Ge<sub>3</sub>Sn (C2/m); PBEsol; shortest distance between non-H atoms: 2.439 Å
TiSn<sub>3</sub>Se<sub>8</sub> (P2/m), isolated sheet, 1-layer-thick film; PBE+D3(BJ); cleavage energy E<sub>cl</sub>: 0.40 J/m^2
AsCl6 (C2/m); r²SCAN+D4; formation energy per atom: -0.53 eV atom⁻¹
PbSn<sub>2</sub>BrF<sub>5</sub> (Cm); HSE06; calculated bandgap energy: 3.75 eV
L10 NiPd, transition: Curie; PBE linear response; Curie-Weiss temperature from linear response: 412 K; spin-wave bandwidth (linear response): 953 meV; magnon stiffness (linear response): 849 meV Å²
Nb<sub>4</sub>CN<sub>2</sub> (I4/mmm); PBEsol (remark: without LO-TO splitting); top zone-centre optical mode: 700 cm^-1
YSbO<sub>2</sub>I<sub>2</sub> (Cm); optB86b-vdW; mean atomic volume: 23.5 Å3/atom
Rh<sub>4</sub>Pt<sub>2</sub>Al<sub>7</sub> (P-1); r2SCAN; ρ: 8.92 g/cc; ΔE vs. competing phases: 64 meV atom⁻¹; atomization energy per atom: 5.56 eV atom⁻¹; electronic density of states at the Fermi level N(E<sub>F</sub>): 0.17 per eV per atom
Tl2SiBrI5 (I4mm); PBEsol; frequency of the lowest Γ-point optical mode (negative values denote imaginary frequencies): -27.04 cm^-1
NbOBrF (C2); r²SCAN+rVV10; mean atomic volume: 18.8 Å3/atom
Nb<sub>2</sub>VN<sub>3</sub> (P-6m2); RPBE; formation energy per atom: -1.14 eV atom⁻¹
ScAuSi (F-43m); LDA+SOC; calculated bandgap energy: 0.20 eV
wurtzite ZnO (P6<sub>3</sub>mc), -1% [0001] uniaxial strain; LDA+U; strain energy E<sub>s</sub>: 0.604 meV atom⁻¹
Na<sub>2</sub>Cr<sub>3</sub>Si<sub>2</sub>O<sub>8</sub> (I4); r²SCAN+U; ρ: 3.49 g/cc; ΔE vs. competing phases: 305 meV atom⁻¹
Ca<sub>2</sub>PbI<sub>6</sub> (P-31m); r²SCAN+rVV10; formation energy per atom: -1.48 eV atom⁻¹
Cr<sub>3</sub>O<sub>8</sub> (P-1); r2SCAN; calculated minimum direct band gap: 0.65 eV
hexagonal Na3Sb (P63/mmc); PBE; formation energy per atom: -0.43 eV atom⁻¹; vs lab value: formation enthalpy -197.6 kJ/mol
Ga4Te2SeS (P3m1), P3m1 order with 0% unlike pairs; rSCAN (remark: doubtful: it includes the strain energy of another functional's geometry); total energy with respect to the P3m1 configuration with 25% unlike-atom pairs: 1.377 meV atom⁻¹
CaPt(CN)<sub>2</sub> (Amm2), compare: mixture; RPBE; volume calculated with the RPBE functional: 20.81 Å3/atom; RPBE formation energy: -0.363 eV atom⁻¹
LiWO<sub>3</sub> (R3c); r2SCAN; minimum plasma energy over polarizations: 4.53 eV; solar absorptance α<sub>s</sub> (flat surface): 41 %; visible light transmittance of a film 200 nm thick: 9 %; reflectance (633 nm): 62 %; plasmonic figure of merit −ε′/ε″ at 633 nm: 2.05; 633 nm reflectivity contrast between light polarizations: 25 points
Mg<sub>3</sub>STe<sub>2</sub> (I-4m2); PBEsol+D3; frequency of the lowest Γ-point optical mode (negative values denote imaginary frequencies): 45.76 cm^-1
LiTiPt<sub>2</sub> (I4/mmm); r2SCAN; width of the hyperbolic energy window: 0.00 eV; C*: 6; color coordinate L*: 80; a* (+ red, − green): -2; CIELAB b*: 6; minimum plasma energy over polarizations: 2.40 eV
Pt<sub>2</sub>AgCu<sub>3</sub> (Amm2), (010) surface, film thickness 7.4 Å; PBEsol; workfunction: 4.89 eV
Ga<sub>4</sub>SiS<sub>4</sub> (I-4); r²SCAN+rVV10; mean atomic volume: 21.6 Å3/atom
chalcopyrite LiAlTe<sub>2</sub>; r²SCAN+rVV10; magnetization M: 0.00 μB per atom
CoAl (P4/mmm), on the lattice of TiAl; PBEsol; Drude plasma frequency for light polarized along c: 5.955 eV; orientation-averaged ρλ product: 7.846 10⁻¹⁶ Ω m²; in-plane ρλ product: 8.753 10⁻¹⁶ Ω m²; ρλ along the c-axis: 6.499 10⁻¹⁶ Ω m²
TaNb2C3 (P-3m1); PBEsol; N(E) within ~0.2 eV of E<sub>F</sub>: 0.318 states/eV per atom; polycrystalline shear modulus in the Voigt-Reuss-Hill approximation: 218.2 GPa; Hill Young's modulus E<sub>H</sub>: 535.8 GPa; c<sub>11</sub>: 604.7 GPa; c<sub>12</sub>: 169.4 GPa; c<sub>13</sub>: 210.9 GPa
zinc blende GaAs (F-43m), at 3 gigapascals; PBE; mean atomic volume: 22.7 Å3/atom; vs lab value: GaAs (F-43m) at ambient pressure: volume 22.59 Å³/atom (diffraction)
Cs2Rb2BiH (Cmc21), gap: HSE06, wavelength: 589, thickness: 500; r²SCAN+rVV10 with independent particles and HSE06's gap, at long wavelengths; zero-frequency IPA refractive index n(0): 2.54; independent-particle birefringence Δn in the long-wavelength limit: 0.073
Cs<sub>2</sub>LiInBi<sub>2</sub> (Ibam); r²SCAN+rVV10; magnetization M: 0.00 μB per atom
ZnSnAs2 (P-4m2); r2SCAN; ρ: 5.49 g/cc; ΔE vs. competing phases: -90 meV atom⁻¹; atomization energy per atom: 2.88 eV atom⁻¹; vs lab value: ZnSnAs2 (I-42d): density 5.53 g/cm³ (298 K, pycnometry)
wurtzite AlN (P6<sub>3</sub>mc), biaxially strained by +3% in the (0001) plane; LDA (VWN); m<sub>h</sub>* (harmonic average over directions): 0.647 mₑ